Calculated properties

We ran HSE06 on Ba4 Mn3 O12 Ti1 (R-3m) and found that its computed band gap Eg is 3.61 eV.
We ran HSE06 on Ag1 In2 Li1 S4 (I-4) and found that its computed band gap Eg is 2.40 eV.
We ran r2SCAN+rVV10 on Ge1 S4 Sr3 (Pmmm) and found that its computed band gap Eg is 1.80 eV.
We ran G0W0 with spin-orbit coupling on ordered Hg0.625Zn0.375S (I-4m2) and found that its computed band gap Eg is 1.24 eV.
We ran DD-r2SCANH on Bi1 In1 S3 (R-3) and found that its computed band gap Eg is 2.00 eV. In the lab, Bi1 In1 S3 (Pnma) shows a band gap of 1.3 eV (film, 500 nm, optical absorption).
When BeCuGaSe3 (Cc) is calculated with TASK, the computed band gap Eg is 1.82 eV.
When Rb2LuInI6 (Fm-3m) is calculated with LDA, the computed band gap Eg is 2.30 eV.
We ran HSE06 on Au1 Se1 Tl1 (Imma) and found that its computed band gap Eg is 0.00 eV.
We ran HSE06 on CdInVF6 (C2) and found that its computed band gap Eg is 3.23 eV.
When La2ScGaC (P4/mmm) is calculated with OFR2, the computed band gap Eg is 0.00 eV.
When tetragonal EuVO4 (I4_1/amd) is calculated with HSE06, the computed band gap Eg is 3.43 eV.
We ran DD-RSH-CAM on K2NaH2F (Cm) and found that its computed band gap Eg is 6.53 eV.